MgGeN2 (space group Cm) by r2SCAN → shear modulus μ 86.6 GPa, modulus of elasticity in tension 220 GPa, ν 0.27, density ρ 4.40 g cm⁻³, bulk modulus −V(∂P/∂V) 159 GPa, AU 1.5; vs expt.: MgGeN2 (Pna21): density 4.41 g/cm³ (X-ray density, X-ray powder diffraction)
BaSeS₃ (space group Pnma, No. 62), at 600 K by r2SCAN+rVV10 → phonon frequency at which cumulative κ_lat reaches 50% of the total 34 cm⁻¹, phonon frequency at which cumulative κ_lat reaches 90% of the total 113 cm⁻¹
TiHfScN₃ (space group Imm2, No. 44), (010) surface by r2SCAN → work function φ 2.17 eV
NaTlTeCl6 (space group P-31c) by r2SCAN+rVV10 shifted to the HSE06 gap → direct absorption onset at α = 1 μm⁻¹ 3.10 eV, theoretical excess of the optical onset over the energy gap 0.02 eV, direct absorption onset at α = 10 μm⁻¹ 3.46 eV, absorption coefficient at 589 nm from direct transitions 0.00 per μm, photovoltaic efficiency limit of a 0.5 μm film from direct optical transitions 3.4 %
TlYSe2 (space group R-3m) by r2SCAN and r2SCAN+rVV10 → ε∞ 7.36, ionic contribution to the dielectric constant 12.9, refractive index n 2.71, birefringence δ 0.134, R (below Eg) 0.213, clamped-ion polarisability 18.5 Å³ per formula unit
BaHgMnBr4 (space group P21/m) by HSE06 → largest sphere-integrated Mn moment magnitude 4.39 μ_B
amorphous copper-titanium-iron (54 at.% Cu, 34 at.% Ti and 12 at.% Fe) by r2SCAN (remark: a learned potential made the glass) → density ρ 7.059 g cm⁻³, mean coordination number ⟨r⟩ 12.25, avg. bond length 2.669 Å, ΔEf 0.022 eV/atom
MgScGaO4 (space group Imma), Si on Ga's site, in the growth that favours it most by r2SCAN with HSE06 band edges → energy of formation for net charge +1 with the electron chemical potential at the VBM -2.60 eV, energy of formation for net charge 0 with the electron chemical potential at the VBM 2.14 eV
EuK₂SiSe₅ (space group P2₁/c, No. 14) by r2SCAN+rVV10 → distance to the convex hull 21 meV/atom, cohesive energy (E_coh) 3.79 eV/atom, density ρ 4.33 g cm⁻³; vs expt.: density 4.236 g/cm³ (monoclinic, 171 K, calculated from X-ray cell)
PtTh₃ (space group Cmcm, No. 63) by r2SCAN → imaginary part of the interband dielectric function at 3 eV 9.9, imaginary part of the interband dielectric function at 5 eV 8.7
AgCoCa₂N (space group P4/mmm, No. 123) by r2SCAN → ωp 3.32 eV, RMS Fermi velocity 4.39 ×10⁵ m/s, product of electrical resistivity ρ and carrier mean free path λ 20.8 ×10⁻¹⁶ Ω m², lowest Drude plasma frequency 3.14 eV, Drude plasma energy (maximum over directions) 3.64 eV, resistivity–mean free path product along the best axis 20.8 ×10⁻¹⁶ Ω m²
Ta5Pd2 (space group I4/mmm) by MACE-MPA-0 (machine-learned potential) → Hill-averaged shear modulus GH 63.03 GPa, VRH-averaged elastic modulus E 170.9 GPa, elastic modulus C11 268.0 GPa, elastic modulus C12 195.4 GPa, elastic modulus C13 150.9 GPa, elastic modulus C33 257.4 GPa
ScCo3B (space group Pm-3m) by r2SCAN → CIE L* 78, a* (CIELAB colour) -2, CIELAB yellow-blue coordinate b* 3, chroma (C*ab) 3
Ag₂TeO₄ (space group C2/m, No. 12) by r2SCAN → ρλ product along the least favorable axis 436 ×10⁻¹⁶ Ω m²
TlCd₃C₄O₁₂ (space group R32, No. 155) by r2SCAN → E_f -1.39 eV/atom
Rb₃OI (space group P6₃/mmc, No. 194) by r2SCAN+rVV10 → 1D u_rms(Rb) at 0 K 0.060 Å, 1D u_rms(O) at 0 K 0.071 Å, 1D u_rms(I) at 0 K 0.054 Å
PtIrNb₁₄ (space group Cmmm, No. 65) by r2SCAN → DOS at EF with SOC 0.82 per eV per atom, cohesive energy with SOC 6.49 eV/atom
PtIr₅ (space group Cmmm, No. 65) by r2SCAN → ρλ product along the least favorable axis 5.71 ×10⁻¹⁶ Ω m²
PSe (space group C2/m, No. 12) by r2SCAN with spin–orbit coupling → valence-band spin splitting Δv 0.00 meV, valence-band spin-splitting coefficient α 0.00 eV Å, CB spin splitting 0.00 meV, k-linear conduction-band spin-splitting coefficient 0.00 eV Å
SnRuMg₂ (space group P6₃/mmc, No. 194) by r2SCAN → average partial charge on magnesium by Bader partitioning 1.51 e, average partial charge on ruthenium by Bader partitioning -2.54 e, average partial charge on tin by Bader partitioning -0.47 e
CaSrBaSeO₆ (space group F4̄3m, No. 216) by a hybrid's calculation of manganese's light (HSE06 ΔSCF on r2SCAN+U's structure, scaled to measurement) → photon energy of Mn(II) emission 2.302 eV
RhScSe (space group F4̄3m, No. 216) by r2SCAN → bulk modulus 125 GPa
V₂CrLi₃O₆ (space group C2/m, No. 12) by r2SCAN+U+rVV10 → density ρ 4.27 g cm⁻³, energy relative to the most stable decomposition products 2 meV/atom
GeSi₅C₆ (space group P31m, No. 157), on the lattice of SnSi5C6 by evGW0@r2SCAN → theoretical band gap 3.24 eV